DFT results

MgCO3 in P321, -1% uniaxial strain along [0001]; MS0; average volume per atom: 9.4 Å3/atom; vs measured: unstrained MgCO3 (R-3c): volume 9.31 Å³/atom (diffraction)